r²SCAN run on TaNbFe4 [F-43m] finished: volume = 13.5 Å³ per atom
r2SCAN+rVV10 run on In₃As₅F₁₂ [No. 186] finished: volume = 18.0 Å³ per atom
SevenNet-0 (machine-learned potential) run on Y4AuZn [P4/mmm] finished: volume = 26.6 Å³ per atom
GGA-PBEsol run on Al4AsSbBi2 [P2/m], at 0.5 GPa finished: volume = 22.8 Å³ per atom
r2SCAN+rVV10 run on K₃Sc₃PaS₈ [No. 166] finished: volume = 24.9 Å³ per atom
r²SCAN run on CuScSi₂O₆ [No. 155] finished: volume = 8.5 Å³ per atom
r2SCAN+rVV10 run on LaGdPI₂ [No. 156] finished: volume = 33.2 Å³ per atom
GGA-PBEsol run on Ag₃HfH₇ [No. 42] finished: volume = 8.7 Å³ per atom
r2SCAN+U run on Y₄Mo₄O₁₁ [No. 55] finished: volume = 13.2 Å³ per atom [experimental value: volume = 12.54 Å³/atom (293 K, diffraction)]
r²SCAN run on TiV₃Al₂C₂ [No. 156] finished: volume = 12.3 Å³ per atom
PET-MAD-S 1.6 (machine-learned potential) run on wurtzite ZnTe [P63mc], -0.75% biaxial strain in the (10-10) plane finished: volume = 28.3 Å³ per atom [experimental value: unstrained ZnTe (P63mc): volume = 27.59 Å³/atom (diffraction)]
r²SCAN run on Cr₅Ge [No. 164] finished: volume = 13.1 Å³ per atom
r²SCAN run on DyAl₃(BO₃)₄ [No. 155] finished: volume = 9.0 Å³ per atom [experimental value: volume = 9.02 Å³/atom (100 K, diffraction)]
Stillinger-Weber (force field) run on ordered Cd₀.₂Hg₀.₄Zn₀.₄Se [No. 160] finished: volume = 25.7 Å³ per atom
r²SCAN run on chalcopyrite CuInS2 [I-42d] finished: volume = 21.2 Å³ per atom [experimental value: volume = 21.22 Å³/atom (diffraction)]
r²SCAN run on MgZrTi₂N [No. 123] finished: volume = 15.9 Å³ per atom
GGA-PBEsol run on ordered Mg₀.₅Zn₀.₅CN₂ [No. 166], 2:2 superlattice finished: volume = 10.7 Å³ per atom
r²SCAN run on Ca₃Pd₄Sb₂ [No. 12] finished: volume = 22.6 Å³ per atom
DFT-LDA run on Sr2BiI [R-3m] finished: volume = 37.7 Å³ per atom
r2SCAN+U run on SrMnTeO₆ [No. 149] finished: volume = 13.5 Å³ per atom
r²SCAN run on PdSi2 [Pa-3] finished: volume = 17.0 Å³ per atom
r²SCAN run on Sc₄Ni₂Pd [No. 166] finished: volume = 18.1 Å³ per atom
r2SCAN+U+rVV10 run on MgFe₂Br₈ [No. 12] finished: volume = 30.3 Å³ per atom
SOGGA run on KAlTe2 [P42/m], -3% biaxial strain in the (001) plane finished: volume = 43.5 Å³ per atom